Sc6TiS8 (scandium titanium sulfide) (Fm-3m) was studied in r²SCAN, where its formation energy relative to the convex hull equals 22 meV/atom, its energy of cohesion equals 5.60 eV/atom, its DOS at the Fermi level equals 0.41 per eV per atom, its γ_band equals 14.4 mJ/(mol K²) and its volumetric mass density equals 3.44 g/cc.
Within a learned potential, quasi-harmonic to first order, at constant pressure, without any electrons' part, on a structure that the potential relaxed and DFT didn't, CuNi4O5 (copper nickel oxide) (P-1) is found to have a heat capacity at constant pressure at 300 K by a learned potential of 206 J/(mol K).
ordered Sn0.25Ge0.75 (P-4m2) was studied in r²SCAN, where its 50 K vibrational entropy equals 4.4 J/(mol K), its 100 K vibrational entropy equals 12.4 J/(mol K), its 200 K vibrational entropy equals 25.5 J/(mol K), its 298 K vibrational entropy equals 34.6 J/(mol K), its 600 K vibrational entropy equals 51.4 J/(mol K) and its 1000 K vibrational entropy equals 64.0 J/(mol K).
Within r²SCAN, Pt2Sn3 with 1 of 8 Pt atoms replaced by Co and 6 of 12 Sn atoms by Al (remark: it fails the test of stability) is found to have a relative volume of formation of -0.992 %, a heat of formation of -0.712 eV/atom and a decomposition energy (compound minus competing phases) of 0.069 eV/atom.
V3SnC (Cmcm) was studied in r²SCAN, where its formation energy relative to the convex hull equals 59 meV/atom, its energy of cohesion equals 5.31 eV/atom, its DOS at the Fermi level equals 0.39 per eV per atom, its γ_band equals 4.55 mJ/(mol K²), its volumetric mass density equals 6.86 g/cc and its ΔE_f with SOC equals -0.336 eV/atom.
Ag2InSnSe4 (Pmn21) was studied in r2SCAN+rVV10, where its formation energy relative to the convex hull equals 89 meV/atom, its energy of cohesion equals 3.25 eV/atom, its DOS at the Fermi level equals 0.20 per eV per atom, its γ_band equals 3.76 mJ/(mol K²), its volumetric mass density equals 5.65 g/cc and its ΔE_f with SOC equals -0.335 eV/atom.
MnRh3 (Cmmm) was studied in r²SCAN, where its formation energy relative to the convex hull equals 2 meV/atom, its energy of cohesion equals 5.11 eV/atom, its DOS at the Fermi level equals 1.03 per eV per atom, its γ_band equals 9.68 mJ/(mol K²) and its volumetric mass density equals 10.98 g/cc.
Within self-consistent phonons (a learned potential corrected by r2SCAN, on DFT's structure as the potential relaxed it when warm), OsSn (P213) (temperature: 300) is found to have a vibrational free energy F_vib at T = 300 K (SCPH, r²SCAN-corrected ML potential) of -35.3 meV/atom, a vibrational entropy at 300 K from SCPH with an r2SCAN-corrected machine-learning potential of 75.4 J/(mol K), a dynamical stabilization temperature (SCPH, r2SCAN-corrected potential) of 0.0 K and a σ^A (300 K, SCPH, r2SCAN-corrected MLIP, no zero-point motion) of 0.19.
Sc6In2CN (Fm-3m) was studied in r²SCAN, where its formation energy relative to the convex hull equals 0.0 meV/atom, its energy of cohesion equals 5.19 eV/atom, its DOS at the Fermi level equals 0.38 per eV per atom, its γ_band equals 9.1 mJ/(mol K²) and its volumetric mass density equals 4.79 g/cc.
CaCu3Co4O12 (calcium copper cobalt oxide) (Im-3) was studied in r²SCAN, where its formation energy relative to the convex hull equals 12 meV/atom, its energy of cohesion equals 4.60 eV/atom, its DOS at the Fermi level equals 0.48 per eV per atom, its γ_band equals 22.6 mJ/(mol K²) and its volumetric mass density equals 6.21 g/cc.
Within r²SCAN, Sc4NiIn3 (P4/mmm) is found to have a formation energy relative to the convex hull of 37 meV/atom, an energy of cohesion of 4.03 eV/atom, a DOS at the Fermi level of 0.53 per eV per atom, a γ_band of 10.00 mJ/(mol K²) and a volumetric mass density of 5.86 g/cc.
Within PBEsol+DMFT, the Ti-Ta-Mn-Ni compound TiTaMnNi (F-43m) is found to have a coefficient of the T-linear term in the electronic heat capacity of 13.032 mJ/(mol K²).
the Mn-Ni-Al compound Mn3NiAl4 (P4/mmm) was studied in r²SCAN, where its formation energy relative to the convex hull equals 5 meV/atom, its energy of cohesion equals 4.00 eV/atom, its DOS at the Fermi level equals 0.40 per eV per atom, its γ_band equals 7.60 mJ/(mol K²) and its volumetric mass density equals 5.18 g/cc.
Within r²SCAN, the Zr-Ni-Cu-Al compound Zr2NiCu3Al2 (P3m1) is found to have a formation energy relative to the convex hull of 14 meV/atom, an energy of cohesion of 4.82 eV/atom, a DOS at the Fermi level of 0.35 per eV per atom, a γ_band of 6.64 mJ/(mol K²) and a volumetric mass density of 6.69 g/cc.
ScCoIrGa (F-43m) was studied in r²SCAN, where its formation energy relative to the convex hull equals 84 meV/atom, its energy of cohesion equals 5.31 eV/atom, its DOS at the Fermi level equals 0.28 per eV per atom, its γ_band equals 2.68 mJ/(mol K²), its volumetric mass density equals 10.57 g/cc and its ΔE_f with SOC equals -0.615 eV/atom.
Pt2Si (platinum silicide) (I4/mmm) was studied in r²SCAN, where its specific heat capacity at 300 K equals 0.168 J g⁻¹ K⁻¹ and its electronic heat capacity equals 0.6 J/(mol K).
Within PBEsol+DMFT, the Y-Fe-Bi compound Y6FeBi2 (P-62m) is found to have a coefficient of the T-linear term in the electronic heat capacity of 27.081 mJ/(mol K²).
Na3Gd(CO3)3 (Ama2) was studied in r²SCAN, where its 50 K vibrational entropy equals 22 J/(mol K), its 100 K vibrational entropy equals 88 J/(mol K), its 200 K vibrational entropy equals 216 J/(mol K), its 298 K vibrational entropy equals 312 J/(mol K), its 600 K vibrational entropy equals 523 J/(mol K) and its 1000 K vibrational entropy equals 704 J/(mol K).
non-crystalline Si0.86B0.07Zn0.07O1.89 was studied in r2SCAN+rVV10 (remark: a learned potential made the glass; the cells have voids), where its vibrational entropy (300 K) equals 1.76 k_B per atom and its zero point energy E_ZP equals 104 meV/atom.
HfTe4 (hafnium telluride) (P4/mcc) was studied in r2SCAN, harmonic, where its upper bound over lower bound of the lowest forbidden phonon frequency range (DFT-r2SCAN, 1 if there is none) equals 1, its phonon zero-point energy computed with the r2SCAN functional equals 19.5 meV/atom and its vibrational contribution to the entropy at 298 K using the r²SCAN functional equals 222.0 J/(mol K).
Within r²SCAN, Pt2Cu (Cmcm) is found to have a formation energy relative to the convex hull of 27 meV/atom, an energy of cohesion of 5.21 eV/atom, a DOS at the Fermi level of 0.66 per eV per atom, a γ_band of 4.68 mJ/(mol K²), a volumetric mass density of 17.74 g/cc and a ΔE_f with SOC of -0.117 eV/atom.
Within r²SCAN, YIr3B4 (yttrium iridium boride) (P63/m) is found to have a formation energy relative to the convex hull of 90 meV/atom, an energy of cohesion of 6.84 eV/atom, a DOS at the Fermi level of 0.11 per eV per atom, a γ_band of 2.08 mJ/(mol K²), a volumetric mass density of 13 g/cc and a ΔE_f with SOC of -0.541 eV/atom.
Within r²SCAN, Ag2CuBrCl3 (R-3m) is found to have a formation energy relative to the convex hull of 48 meV/atom, an energy of cohesion of 2.71 eV/atom, a DOS at the Fermi level of 0.63 per eV per atom, a γ_band of 10.36 mJ/(mol K²) and a volumetric mass density of 4.82 g/cc.
ZnCl2 (zinc chloride) (I-42d) was studied in r2SCAN+rVV10, where its 50 K vibrational entropy equals 17.4 J/(mol K), its 100 K vibrational entropy equals 42.6 J/(mol K), its 200 K vibrational entropy equals 81.3 J/(mol K), its 298 K vibrational entropy equals 108.0 J/(mol K), its 600 K vibrational entropy equals 158.4 J/(mol K) and its 1000 K vibrational entropy equals 195.9 J/(mol K). Experimentally, ZnCl2 (I-42d) has a standard entropy of 111.5 J/(mol K) (α, 298 K).
C4H12O3P2 (C2/c) was studied in r2SCAN+rVV10, where its 50 K vibrational entropy equals 27 J/(mol K), its 100 K vibrational entropy equals 76 J/(mol K), its 200 K vibrational entropy equals 166 J/(mol K), its 298 K vibrational entropy equals 239 J/(mol K), its 600 K vibrational entropy equals 426 J/(mol K) and its 1000 K vibrational entropy equals 611 J/(mol K).
PdV2Se4S2 (C2/m) was studied in r2SCAN+rVV10, where its formation energy relative to the convex hull equals 87 meV/atom, its energy of cohesion equals 4.15 eV/atom, its DOS at the Fermi level equals 0.24 per eV per atom, its γ_band equals 5.04 mJ/(mol K²) and its volumetric mass density equals 5.63 g/cc.
Tl2Pu2Cl7 (thallium plutonium chloride) (Cmmm) was studied in r2SCAN+rVV10, where its formation energy relative to the convex hull equals 51 meV/atom, its energy of cohesion equals 3.95 eV/atom, its DOS at the Fermi level equals 0.68 per eV per atom, its γ_band equals 17.7 mJ/(mol K²), its volumetric mass density equals 5.85 g/cc and its ΔE_f with SOC equals -1.940 eV/atom.
Within r2SCAN+U, GeVO4 (Cmmm) is found to have a 50 K vibrational entropy of 1.8 J/(mol K), a 100 K vibrational entropy of 12.6 J/(mol K), a 200 K vibrational entropy of 48.0 J/(mol K), a 298 K vibrational entropy of 84.6 J/(mol K), a 600 K vibrational entropy of 169.8 J/(mol K) and a 1000 K vibrational entropy of 241.8 J/(mol K).
Within r2SCAN+rVV10, TlCuSe (thallium copper selenide) (P4/nmm) is found to have a 50 K vibrational entropy of 43.8 J/(mol K), a 100 K vibrational entropy of 83.1 J/(mol K), a 200 K vibrational entropy of 130.8 J/(mol K), a 298 K vibrational entropy of 159.9 J/(mol K), a 600 K vibrational entropy of 211.5 J/(mol K) and a 1000 K vibrational entropy of 249.6 J/(mol K). Measurements on TlCuSe (P4/nmm) find a standard entropy of 149.9 J/(mol K) (298 K, EMF of cells with a Cu+ solid electrolyte).
Within r2SCAN+rVV10, the Ba-In-Bi compound BaIn4Bi2 (P42/mnm) is found to have a formation energy relative to the convex hull of 76 meV/atom, an energy of cohesion of 2.87 eV/atom, a DOS at the Fermi level of 0.42 per eV per atom, a γ_band of 6.93 mJ/(mol K²), a volumetric mass density of 7.57 g/cc and a ΔE_f with SOC of -0.308 eV/atom.
Within PBEsol+DMFT, the Ni-Ag compound Ni3Ag (Pmm2) is found to have a coefficient of the T-linear term in the electronic heat capacity of 91.64 mJ/(mol K²).
Ni3Sn4 with 3 of 9 Ni atoms replaced by Pd was studied in r²SCAN, where its relative volume of formation equals -10.3 %, its heat of formation equals -0.334 eV/atom and its decomposition energy (compound minus competing phases) equals 0.0019 eV/atom.